DFT results

We ran PBEsol on zinc blende ZnO and found that its linear CTE α_avg (300 K) is 3.307 ppm/°C, its Grüneisen coefficient at a temperature of 300 K is 0.512, its heat capacity Cp at 300 K is 40.24 J/(mol K) and its third-law entropy at 298.15 K is 45.22 J/(mol K). Experimentally, ZnO (P63mc) has a Grüneisen parameter of 0.81. Experimentally, ZnO (hexagonal, P63mc) has a linear thermal expansion coefficient of 4 10⁻⁶/K (single crystal, whisker) and a heat capacity of 40.2 J/(mol K) (single crystal). Experimentally, ZnO (zincite, P63mc) has a standard entropy of 43.9 J/(mol K) (298 K).
When ordered Hf0.5Zr0.5NiSn in P-4m2, #115 is calculated with PET-OMAD-S (machine-learned potential), the linear CTE α_avg (300 K) is 8.687 ppm/°C, the Grüneisen coefficient at a temperature of 300 K is 1.553, the heat capacity Cp at 300 K is 71.49 J/(mol K) and the third-law entropy at 298.15 K is 98.22 J/(mol K).
When CdSe in Cmc21 is calculated with PBEsol, the linear CTE α_avg (300 K) is 2.699 ppm/°C, the Grüneisen coefficient at a temperature of 300 K is 0.299, the heat capacity Cp at 300 K is 48.16 J/(mol K) and the third-law entropy at 298.15 K is 86.78 J/(mol K). When CdSe (P63mc) is measured, the linear thermal expansion coefficient is 3.8 10⁻⁶/K (300 K) and the heat capacity is 11.8 cal/(mol K). When CdSe (hexagonal, P63mc) is measured, the standard entropy is 83.3 J/(mol K) (298 K).
We ran PBEsol on Y3LuNi4Sb4 in P-43m, #215 and found that its linear CTE α_avg (300 K) is 10.52 ppm/°C, its Grüneisen coefficient at a temperature of 300 K is 1.671, its heat capacity Cp at 300 K is 289.9 J/(mol K) and its third-law entropy at 298.15 K is 412.4 J/(mol K).
When ordered AuAl0.75Ga1.25 in P-43m, #215 is calculated with PBEsol, the linear CTE α_avg (300 K) is 13.53 ppm/°C, the Grüneisen coefficient at a temperature of 300 K is 1.750, the heat capacity Cp at 300 K is 73.17 J/(mol K) and the third-law entropy at 298.15 K is 111.09 J/(mol K).
We ran PBEsol on CsCl-type HfRu and found that its linear CTE α_avg (300 K) is 6.202 ppm/°C, its Grüneisen coefficient at a temperature of 300 K is 1.668, its heat capacity Cp at 300 K is 48.24 J/(mol K) and its third-law entropy at 298.15 K is 67.72 J/(mol K).
When rock salt CsBr in Fm-3m, #225 is calculated with PBEsol, the linear CTE α_avg (300 K) is 38.47 ppm/°C, the Grüneisen coefficient at a temperature of 300 K is 1.646, the heat capacity Cp at 300 K is 52.36 J/(mol K) and the third-law entropy at 298.15 K is 117.00 J/(mol K). Experiment gives CsBr (Pm-3m) a linear thermal expansion coefficient of 47.2 10⁻⁶/K (single crystal), a Grüneisen parameter of 1.98, a heat capacity of 52.9 J/(mol K) (298 K) and a standard entropy of 113 J/(mol K) (298 K).
When body-centered cubic Na (under 8 GPa) is calculated with PBEsol, the linear CTE α_avg (300 K) is 13.95 ppm/°C, the Grüneisen coefficient at a temperature of 300 K is 0.797, the heat capacity Cp at 300 K is 24.42 J/(mol K) and the third-law entropy at 298.15 K is 38.31 J/(mol K). When Na (Im-3m) at ambient pressure is measured, the linear thermal expansion coefficient is 71 10⁻⁶/K and the standard entropy is 51.2 J/(mol K) (298 K). When Na (bcc, Im-3m) at ambient pressure is measured, the Grüneisen parameter is 1.25 and the heat capacity is 28.4 J/(mol K) (298 K).
We ran LDA on rock salt SrO and found that its linear CTE α_avg (300 K) is 11.27 ppm/°C, its Grüneisen coefficient at a temperature of 300 K is 1.558, its heat capacity Cp at 300 K is 45.30 J/(mol K) and its third-law entropy at 298.15 K is 53.22 J/(mol K). In experiments on it, the linear thermal expansion coefficient is 13.7 10⁻⁶/K, the Grüneisen parameter is 1.74, the heat capacity is 45.8 J/(mol K) (300 K) and the standard entropy is 55.5 J/(mol K) (cubic, 298 K).
We ran PET-OMAD-S (machine-learned potential) on zinc-blende InP in F-43m (at 4 GPa) and found that its linear CTE α_avg (300 K) is 1.361 ppm/°C, its Grüneisen coefficient at a temperature of 300 K is 0.223, its heat capacity Cp at 300 K is 44.58 J/(mol K) and its third-law entropy at 298.15 K is 63.40 J/(mol K). Experiment gives InP (F-43m) at ambient pressure a Grüneisen parameter of 0.6 (high-temperature value, thermal expansion) and a standard entropy of 59.8 J/(mol K) (298.15 K, evaluated compilation). Experiment gives InP (cubic, F-43m) at ambient pressure a heat capacity of 45.44 J/(mol K). Experiment gives InP (sphalerite, F-43m) at ambient pressure a linear thermal expansion coefficient of 4.6 10⁻⁶/K (300 K).
We ran PET-OMAD-S (machine-learned potential) on ordered Mg2Si0.5Ge0.5 in P4/mmm, #123 and found that its linear CTE α_avg (300 K) is 15.61 ppm/°C, its Grüneisen coefficient at a temperature of 300 K is 1.350, its heat capacity Cp at 300 K is 69.96 J/(mol K) and its third-law entropy at 298.15 K is 84.42 J/(mol K).
When Al3BAs4 in P-43m, #215 is calculated with PBEsol, the linear CTE α_avg (300 K) is 4.546 ppm/°C, the Grüneisen coefficient at a temperature of 300 K is 0.653, the heat capacity Cp at 300 K is 171.04 J/(mol K) and the third-law entropy at 298.15 K is 201.28 J/(mol K).
When B2 YAg is calculated with PBEsol, the linear CTE α_avg (300 K) is 12.97 ppm/°C, the Grüneisen coefficient at a temperature of 300 K is 1.629, the heat capacity Cp at 300 K is 50.86 J/(mol K) and the third-law entropy at 298.15 K is 94.24 J/(mol K).
We ran PET-OMAD-S (machine-learned potential) on ilmenite-type LiNbO3 and found that its linear CTE α_avg (300 K) is 21.03 ppm/°C, its CTE perpendicular to c at 300 K is 11.29 ppm/°C, its linear expansion coefficient α∥c at 300 K is 40.51 ppm/°C, its Grüneisen coefficient at a temperature of 300 K is 1.663, its heat capacity Cp at 300 K is 99.00 J/(mol K) and its third-law entropy at 298.15 K is 94.80 J/(mol K). Experimentally, LiNbO3 (R3c) has a linear thermal expansion coefficient of 11.1 10⁻⁶/K (polycrystal, 293 K), a linear thermal expansion coefficient of 15.4 10⁻⁶/K (in the basal plane, crystal y direction, linear term), a linear thermal expansion coefficient of 2 10⁻⁶/K (single crystal, along c, 297 to 873 K, approximate mean value) and a heat capacity of 93 J/(mol K) (single crystal, 298 K, congruent composition, Li/Nb = 0.944). Experimentally, LiNbO3 (hexagonal, R3c) has a standard entropy of 85.4 J/(mol K) (298 K).
When TiMo2B6 in R-3m, #166 is calculated with PET-OMAD-S (machine-learned potential), the linear CTE α_avg (300 K) is 6.534 ppm/°C, the Grüneisen coefficient at a temperature of 300 K is 1.493, the heat capacity Cp at 300 K is 149.04 J/(mol K) and the third-law entropy at 298.15 K is 127.71 J/(mol K).
We ran PBEsol on wurtzite MgO and found that its linear CTE α_avg (300 K) is 4.568 ppm/°C, its Grüneisen coefficient at a temperature of 300 K is 0.564, its heat capacity Cp at 300 K is 36.56 J/(mol K) and its third-law entropy at 298.15 K is 30.08 J/(mol K). In experiments on MgO (Fm-3m), the linear thermal expansion coefficient is 11.2 10⁻⁶/K (powder, 300 K, X-ray diffraction), the Grüneisen parameter is 1.52 (thermodynamic properties analysis), the heat capacity is 37.15 J/(mol K) (single crystal, 298 K, macrocrystal) and the standard entropy is 26.94 J/(mol K) (298.15 K).